Simulation summary

With r²SCAN, we obtain for Al2VO4 (No. 74) a highest magnetic moment on any atom of 2.07 Bohr magnetons, a saturation magnetisation μ_0M_s of 0.00 T and an energy of the lowest non-ferromagnetic order relative to the ferromagnetic state of -293 meV per magnetic atom.
With SevenNet-0 (machine-learned potential), we obtain for yttrium monophosphide (No. 225) (remark: without LO-TO splitting) a maximum zone-center phonon frequency (no LO-TO splitting) of 230 cm^-1.
Calculations on zinc-blende indium(III) phosphide (biaxial ε∥ = -0.75%, (111) plane) with GLLB-SC yield a computed smallest direct gap of 1.515 eV. Experiment gives unstrained InP (zinc blende, F-43m) a band gap of 1.34 eV (300 K).
With vdW-DF3-opt2, we obtain for elpasolite cesium sodium bismuth chloride a volume of 31 A^3/atom. In experiments on it, the volume is 31.87 Å³/atom (298 K, diffraction).
With PBEsol on HSE06 bands + SOC, we obtain for AlBP2 (No. 156) (biaxial ε∥ = +0.5%, (11-20) plane) an orientation-averaged electron mobility at 300 K of 647.9 cm²/(V s), a μn (∥ strain plane, avg., 300 K) of 730.6 cm²/(V s), an out-of-plane component of the electron mobility μn under in-plane strain (300 K) of 482.4 cm²/(V s), a directionally averaged hole mobility at 300 K of 332.8 cm²/(V s), an average hole drift mobility in the plane of strain at 300 K of 197.0 cm²/(V s) and a 300 K hole mobility in the direction normal to the strained plane of 604.4 cm²/(V s).
With HSE06, we obtain for K2PdCl4 (P4/mmm) a computed smallest direct gap of 3.12 eV. As measured, it has an optical gap of 1.83 eV (single crystal, 8 K, optical absorption).
Calculations on TaAlAs (No. 5) with PET-OMat-S (machine-learned potential) (remark: without LO-TO splitting) yield a maximum zone-center phonon frequency (no LO-TO splitting) of 383 cm^-1.
Calculations on ferroelectric LiTaO3 (R3c) with mBJ yield a computed VBM–CBM gap of 5.1 eV. When LiTaO3 (R3c) is measured, the band gap is 4.7 eV.
With r2SCAN with independent particles and HSE06's gap, where absorption reaches 1 per μm, we obtain for ZnHfN2 (No. 156) (gap: HSE06, wavelength: 589, thickness: 500) (remark: by direct transitions alone, 0.41 eV above the indirect gap) a photon energy at which the absorption coefficient reaches 1 μm⁻¹ of 3.77 eV.
Calculations on α-nickel monosulfide with PBE yield a formation energy per atom of -0.3 eV per atom. Experiment gives it a formation enthalpy of -92.8 kJ/mol (NiAs type, 298 K).
Calculations on ScCu2 (No. 139) with PET-MAD-S 1.6 (machine-learned potential) yield a Voigt–Reuss–Hill shear modulus of 41.94 GPa, an E_Hill of 110.4 GPa, a second-order elastic constant C11 of 119.1 GPa, a second-order elastic constant C12 of 91.86 GPa, a second-order elastic constant C13 of 77.92 GPa and a second-order elastic constant C33 of 172.3 GPa.
With PBE+U, we obtain for Fe2Mn2O7 (No. 43) a total magnetic moment per atom of 0.0 μB/atom.
Calculations on Li9Cu4Cl7 (No. 65) with r²SCAN yield a minimum ħω_p over polarizations of 0.00 eV, a solar absorptance αs (flat surface) of 56 % and a median-to-maximum ratio of the plasma frequencies along the three principal axes of 0.79.
With r²SCAN, we obtain for Li2MgSiO4 (Pc) a computed smallest direct gap of 5.94 eV.
With r²SCAN, we obtain for Pr3MgBi5 (No. 193) (remark: 4f moments left out) a total magnetic moment per atom of 0.0 μB/atom.
With r2SCAN+U, we obtain for Na2Mn9O18 (No. 55) a mass per unit volume of 4.37 g/cm³ and an E_hull (compound itself excluded from the hull) of 48 meV per atom.
With r2SCAN+rVV10, we obtain for Sr(OH)2·H2O (No. 7) a volume of 9 A^3/atom.
With r²SCAN, we obtain for orthorhombic thulium orthoferrite a volume of 11 A^3/atom. Experimentally, it has a volume of 11.10 Å³/atom (diffraction).
Calculations on PbZr(BO3)2 (No. 155) with r²SCAN yield a formation energy per atom of -2.7 eV per atom.
With r2SCAN+rVV10, we obtain for Cs3RbKI5 (No. 160) a mass per unit volume of 4.35 g/cm³, an E_hull (compound itself excluded from the hull) of 18 meV per atom and an E_coh per atom of 2.88 eV per atom.
With r2SCAN+rVV10, we obtain for antiperovskite trisodium oxybromide a computed EP at the smallest direct gap of 3.46 eV and a computed absorption onset relative to the band gap of 0.02 eV.
Calculations on Bi2Th3O7Se2 (No. 164) with a Pourbaix diagram (r2SCAN+rVV10, with tabulated energies of ions and oxides) yield a highest atomic fraction in aqueous or gaseous species (excluding O and H atoms) at pH 7 over the potential range −0.7 to 0.7 V of 29 %, a volume ratio of oxygen-containing solid products to the parent phase at its least stable potential between −0.7 and 0.7 V at pH 7 of 0.5 and a worst-case Pourbaix instability (pH = 7, E = −0.7 to 0.7 V) of 0.36 eV per atom.
Calculations on FeCr2O4 (Fd-3m) with PBE yield a mass per unit volume of 5.04 g/cm³, an E_hull (compound itself excluded from the hull) of 31 meV per atom, an E_coh per atom of 5.36 eV per atom and a total density of states (TDOS) at EF of 0.79 per eV per atom. In the lab, FeCr2O4 (Fd-3m) shows a density of 5.1 g/cm³ (chromite).
Calculations on CsPdGaSe3 (No. 63) with r2SCAN+rVV10 yield a total magnetic moment per atom of 0.0 μB/atom.